{"formula": "Br₅Pb₂Rb", "sg": "I4/mcm", "xc": "rVV10", "lattice constant a [Å]": 8.527, "lattice constant c [Å]": 14.324, "experiment": "a = 8.445, c = 14.593 Å (tetragonal (NH4)Pb2Br5 type, 300 K, synchrotron X-ray powder diffraction)"}
{"formula": "MgRuSn₄", "sg": "I4/mcm", "case": "holes", "xc": "r2SCAN+SOC", "remark": "The undoped crystal's own electrons and holes change the coefficient by 10 μV/K or more up to 10²¹ per cm³ at 300 K, up to 10²¹ at 600 K and up to 10²¹ at 900 K, and the second set's often at heavier doping and lower temperature too. Those values, of which some even have their sign reversed, hang on the overlap, and on giving electrons and holes the same relaxation time. HSE06 gives these bands no gap", "highest power factor over relaxation time (300 K) [×10¹⁰ W/(m K² s)]": 2.6, "highest power factor over relaxation time (600 K) [×10¹⁰ W/(m K² s)]": 3.5, "highest power factor over relaxation time (900 K) [×10¹⁰ W/(m K² s)]": 3.9}
{"formula": "Li₃Np₂S₆Ti", "sg": "C2/m", "xc": "r2SCAN", "electron density of states mass [m_e]": 1.7, "effective density of conduction states at 300 K [per cm³]": 5.5e+19, "distance to the next conduction band of its spin [eV]": 0.19, "hole mass [m_e]": 3.2, "hole density of states mass [m_e]": 5.5, "effective density of valence states at 300 K [per cm³]": 3.2e+20}
{"formula": "H₂LaNa₃O₂", "sg": "Pmma", "xc": "an estimate of Ce³⁺'s light (PBEsol ΔSCF and a learned potential's force constants, scaled to measurement)", "estimated energy of Ce³⁺'s 5d-4f emission [eV]": 1.97}
{"formula": "La4AlSn8", "sg": "Pmm2", "xc": "r2SCAN", "nearest neighbours (Al–Sn) [Å]": 2.61, "nearest neighbours (Sn–Sn) [Å]": 2.94, "nearest neighbours (La–Sn) [Å]": 3.28, "nearest neighbours (La–Al) [Å]": 3.47}
{"formula": "H₃O₂", "sg": "C2/c", "xc": "r2SCAN+rVV10", "mean phonon frequency (H) [cm-1]": 1704, "mean phonon frequency (O) [cm-1]": 405}
{"formula": "La2YCd", "sg": "P4/mmm", "xc": "r2SCAN", "resistivity times mean free path, ρλ (along c) [10⁻¹⁶ Ω m²]": 12.59}
{"formula": "film of Ag(111) on MgAl₂O₄(001) (spinel structure)", "xc": "r2SCAN+rVV10", "remark": "this method failed a lab check: a work of adhesion's change between two substrates", "work of separation [J/m²]": 0.630, "work of adhesion (at most twice the metal's surface energy) [J/m²]": 0.625, "contact angle [degrees]": 120}
{"formula": "CoFe₇", "sg": "Immm", "case": "neutral vacancy on the Co sublattice, Co-rich", "xc": "r2SCAN", "formation energy [eV]": 2.55}
{"formula": "S₃SrV", "sg": "Cmc2₁", "xc": "HSE06", "calculated band gap [eV]": 1.93}
{"formula": "K₂Li₁₄O₁₄Zr₃", "sg": "Immm", "case": "at 300 K", "xc": "r2SCAN", "frequency below which heat is carried (50%) [cm-1]": 56, "frequency below which heat is carried (90%) [cm-1]": 251}
{"formula": "AlGa₃In₃P₇", "sg": "R3m", "xc": "PBEsol", "hole mass (harmonic mean over directions) [m_e]": 0.198, "shear modulus (Hill average) [GPa]": 40.64, "Young's modulus (Hill average) [GPa]": 103.4, "elastic constant C11 [GPa]": 135.1, "elastic constant C12 [GPa]": 47.15}
{"formula": "Cu₃Te₈", "sg": "R3̄", "xc": "r2SCAN+rVV10", "states at Fermi level with spin-orbit coupling [per eV per atom]": 0.65}
{"formula": "Ca₃Cu₄Ge₄", "sg": "Immm", "xc": "r2SCAN", "unscreened plasma energy of free electrons [eV]": 3.85, "least unscreened plasma energy over polarisations [eV]": 3.46, "lowest plasmon [eV]": 14.82, "sunlight absorbed by an opaque piece [%]": 49, "daylight through a 10 nm film [%]": 42, "width of hyperbolic range [eV]": 0.00}
{"formula": "Cs₂F₄Mn", "sg": "I4/mmm", "xc": "HSE06", "formation energy [eV per atom]": -2.88}
{"formula": "As₂Mn₃O₂Sr₂", "sg": "I4/mmm", "xc": "r2SCAN", "states at the Fermi level [per eV per atom]": 0.27}